First-principles data

1. Ca2Mn2As2N (I4/mmm): r2SCAN+SOC anisotropy constant K -0.36 MJ/m³, magnetocrystalline anisotropy energy -0.14 meV per magnetic atom
2. cubic potassium tantalate (#221), +0.5% [110] uniaxial strain: LDA volume per atom 12.3 Å3/atom; vs experiment: unstrained KTaO3 (Pm-3m): volume 12.69 Å³/atom (298 K, diffraction)
3. rocksalt strontium oxide (#225), Fe-for-Sr substitution: r2SCAN with HSE06 band edges (0/1−) defect level above the top of the valence band 4.33 eV
4. tetragonal CaCuZnGe₂ (#119): r2SCAN principal EFG component Vzz at the Ca site 0.52 ×10²¹ V/m², electric field gradient asymmetry η at the calcium nucleus 0.00, magnitude of the Ca quadrupole coupling constant 0.518 MHz, highest-frequency Ca NQR line 0.111 MHz, principal EFG component Vzz at the Cu site -1.41 ×10²¹ V/m², electric field gradient asymmetry η at the copper nucleus 0.00
5. α-gallium nitride, complex formed by a Be interstitial defect and an As-for-N substitution: HSE06 (remark: shallow levels aren't counted) q_max (most positive stable charge) 2 e
6. monoclinic Li₂Al₂SeS₃ (#5): HSE06 formation energy -1.38 eV atom⁻¹
7. hexagonal Hf₅Ga₃ (#193): r2SCAN spontaneous magnetization 0.059 T, spin polarisation P(EF) 0.0 %
8. trigonal LiVSeS (#164): r2SCAN formation energy -1.21 eV atom⁻¹